Crystal & Space group & System & Method & Result & measured \\
\hline
Sr1.5Ca0.5SiO4 & P21/c & randomly mixed alloy & HSE06 & calculated band gap with spin-orbit coupling 6.36 eV; calculated least direct gap 6.36 eV; calculated gap bowing 0.36 eV & - \\
monoclinic C8H16Au2N8Zn & C2/m & electrons as charge carriers & r2SCAN + SOC & Seebeck coefficient at 300 K (doping 1e+18 per cm³) -548 μV/K; Seebeck coefficient at 300 K (doping 1e+19 per cm³) -351 μV/K; Seebeck coefficient at 300 K (doping 1e+20 per cm³) -170 μV/K; Seebeck coefficient at 300 K (doping 1e+21 per cm³) -16 μV/K & - \\
monoclinic InSb2Se4Br & C2/m & on the r2SCAN+rVV10 structure & mTASK & calculated band gap 1.9 eV & band gap 1.35 eV (UV-vis diffuse reflectance) \\
tetragonal TaRhPtZn & I-4m2 & - & PBEsol & formation energy -0.6 eV/atom & - \\